orthorhombic TlAuSe (Cmcm) / HSE06 / V/N: 30.7 A^3/atom
tetragonal SnSi₃ (P4̄m2), +0.75% biaxial strain in the (001) plane / optB88-vdW / total energy per atom referenced to zero strain: 1.088 meV/atom / mean in-plane stress σ∥ (positive = tensile): 0.915 GPa
AlB2-type scandium diboride (P6/mmm) / PBEsol / density of electronic states g(E) within roughly 0.2 eV on either side of the Fermi level: 0.306 states/eV per atom / Fermi velocity averaged over the Fermi surface: 6.080 10⁵ m/s / intraband plasma frequency ωp (isotropic average): 5.680 eV / basal-plane Drude plasma energy ħω_p: 5.811 eV / free-carrier plasma energy in the c direction: 5.409 eV / ρ0λ averaged over transport directions: 9.624 10⁻¹⁶ Ω m²
hexagonal KSrYF₆ (P6̄) / an estimate of Ce³⁺'s light (PBEsol ΔSCF and a learned potential's force constants, scaled to measurement) / est. Ce(III) 5d-to-4f transition energy in emission: 4.67 eV
orthorhombic lead antimonate (Ima2) / r2SCAN / shallow-donor binding energy in the hydrogenic effective-mass approximation: 28.68 meV / orbit radius of a donor electron in the hydrogenic model: 10.5 Å / static relative permittivity εr screening a point charge: 24.0
w-indium nitride, -3% biaxial strain in the (0001) plane / PBEsol / G_Hill: 52.05 GPa / E_Hill: 140.8 GPa / elastic modulus C11: 234.2 GPa / elastic modulus C12: 131.4 GPa / elastic modulus C13: 105.5 GPa / elastic modulus C33: 279.7 GPa [measured: InN (P63mc): C11 225 GPa (film, grazing-incidence inelastic x-ray scattering), C13 108 GPa (film, grazing-incidence inelastic x-ray scattering), C33 265 GPa (film, grazing-incidence inelastic x-ray scattering); unstrained InN (wurtzite, P63mc): C12 104 GPa (300 K)]
Rb2La3AsS4 (R-3m) / r2SCAN+rVV10 (remark: the crystal is unstable) / S release energy relative to solid S: 3.59 eV per S atom
Zr5B4Cl (P3m1) / PBE / V/N: 15.6 A^3/atom
LiH5TeO6 (P1), no spin / r2SCAN+rVV10 / calculated energy band gap: 3.78 eV
monoclinic CaH₄CdO₄ (P2/m), atomically thin sheet, 2 layers / HSE06@PBE / E_vac − E_CBM: 1.53 eV
rhombohedral Bi₂Te₃ (bismuth telluride) (R3̄m), atomically thin sheet, 2 layers / PBEsol+D3 / energy of cleavage: 0.53 J/m2
zincblende cadmium sulfide / LDA (remark: doubtful: it includes the strain energy of another functional's geometry) / formation energy from the elements: -0.69 eV/atom [measured: formation enthalpy -148 kJ/mol (at 298 K, by oxide melt solution calorimetry)]
orthorhombic LiCrVS₃ (Fddd) / r2SCAN / formation energy from the elements: -1.25 eV/atom
PtClBr, atomically thin sheet, two layers, turned 180°, Br over Br / PW91 / density of electronic states g(E) within roughly 0.2 eV on either side of the Fermi level: 1.883 states/eV per atom
Mn2C (Pnnm) / r2SCAN / net magnetic moment μ: 1.77 μB per atom
orthorhombic Ca₂NdMg₄Ge₄ (Immm) / PBEsol / PBEsol energy gap between non-f states at the valency found in the Hubbard-I limit: 0.0 eV
trigonal BaCd₂P₂ (P3̄m1) / HSE06@PBE / calculated energy band gap: 1.50 eV [measured: band gap 1.46 eV (powder, photoluminescence)]
hexagonal Hf₆RuSn₂ (P6̄2m) / r2SCAN / net magnetic moment μ: 0.00 μB per atom
B4 zinc oxide, +2% biaxial strain in the (0001) plane, other dimensions held / HSE06 / calculated energy band gap: 2.45 eV [measured: unstrained ZnO (P63mc): band gap 3.44 eV]
LiAgO2 (Imm2) / r2SCAN+rVV10 / calculated energy band gap: 0.68 eV
cubic Cs₃RhF₆ (Fm3̄m) / r2SCAN / calculated V(dE_g/dV): -1.23 eV / dE_g/dP: 34.3 meV per GPa / calculated dE_g^dir/d ln V: -1.52 eV
YPtAs (P63/mmc) / r2SCAN+rVV10 / mass density: 9.96 g/cm^3 / energy above the convex hull of competing phases: -21 meV/atom / atomization energy per atom: 5.89 eV/atom / total DOS at the Fermi energy: 0.22 per eV per atom
hexagonal HfBe₇ (P6̄m2) / PET-OMAD-S (machine-learned potential) / V/N: 10.5 A^3/atom
trigonal HfSiC₂ (P3m1), +2% uniaxial strain along [1-100] / PBEsol / minimum optical phonon frequency ω_min at the Γ point (imaginary modes negative): 163.5 cm^-1 / orientation-averaged phonon thermal conductivity at 300 K: 39.26 W/m-K / lattice thermal conductivity perpendicular to the c axis at 300 K: 45.33 W/m-K / lattice thermal conductivity (κxx + κyy + κzz)/3 at 300 K with one isotope per element: 40.15 W/m-K
rhombohedral K₄MgTe₃O₁₂ (R3̄m) / DD-RSH-CAM with spin-orbit coupling / calculated difference between the lowest direct and fundamental band gaps (E_dir − Eg) in DD-RSH-CAM: 0.32 eV
cubic ZnCr₂Se₄ (Fd3̄m) / PBE+U / ε(0): 13.8
rhombohedral MnBi₂Se₂Te₂ (R3̄m), atomically thin sheet, 2 layers / LDA / E_vac − E_CBM: 4.13 eV
cubic HfOS (hafnium oxysulfide) (P2₁3) / r2SCAN / V/N: 15.3 A^3/atom
rhombohedral CsMgCl₃ (cesium magnesium chloride) (R3̄m) / r2SCAN+rVV10 / mass density: 3.27 g/cm^3 / energy above the convex hull of competing phases: -27 meV/atom / atomization energy per atom: 3.66 eV/atom [measured: CsMgCl3 (hexagonal, CsNiCl3 type, P63/mmc): density 3.09 g/cm³ (single crystal, X-ray density)]
trigonal TiVCN (P3m1) / PBEsol / minimum optical phonon frequency ω_min at the Γ point (imaginary modes negative): 196.7 cm^-1
trigonal InAl₂N₃ (P3m1) / PET-OMAD-S (machine-learned potential) / V/N: 12.1 A^3/atom
CsFeO2 (Cc), transition: Curie / r2SCAN linear response, Monte Carlo / Curie temperature from linear response: 1053 K